Computed values

Crystal  Symmetry  experiment  Theory  Constant-volume heat capacity at 50 K [J/(mol K)]  Constant-volume heat capacity at 100 K [J/(mol K)]  Constant-volume heat capacity at 200 K [J/(mol K)]  Constant-volume heat capacity at 298 K [J/(mol K)]  Constant-volume heat capacity at 600 K [J/(mol K)]  Constant-volume heat capacity at 1000 K [J/(mol K)]
BaCl2·2H2O  P21/c  heat capacity = 155.2 J/(mol K) for BaCl2(H2O)2 (298 K)  r²SCAN  44.1  87.3  126.0  144.9  171.0  187.2
monoclinic AgScP2O7  P21/c  -  r²SCAN  40  84  145  183  238  260
marcasite FeTe2  Pnnm  heat capacity = 73.65 J/(mol K) (298.15 K, calorimetry)  r²SCAN  18.0  45.3  64.8  69.9  73.5  74.4
trigonal GaSiS3  P-31m  -  r2SCAN+rVV10  21.0  56.0  92.5  107.0  119.5  123.0
rhombohedral CaTi(SO4)3  R3c  -  r²SCAN  53  122  212  272  360  398
orthorhombic intermetallic IrCuAl2  Cmme  -  r²SCAN  18.4  48.4  78.4  88.8  96.8  98.8
tetragonal silver gallium tin selenide AgGaSnSe4  I-4  -  r2SCAN+rVV10  72.1  123.2  157.5  166.6  172.2  173.6
monoclinic strontium copper zirconium sulfide Sr2Cu2ZrS5  C2/m  -  r²SCAN  72  150  213  232  245  248
rhombohedral nickel manganese fluoride NiMnF6  R-3  -  r2SCAN+U  21.6  67.2  128.8  159.2  187.2  195.2
tetragonal AgCu2AsTe4  I-42m  -  r2SCAN+rVV10  92.0  152.8  185.6  192.8  197.6  199.2
tetragonal intermetallic In5Bi3  I4/mcm  -  r2SCAN+rVV10  153.6  185.6  196.0  197.6  199.2  199.2
tetragonal MgBeSi2P4  I-4  -  r²SCAN  18.4  59.2  126.4  158.4  188.0  195.2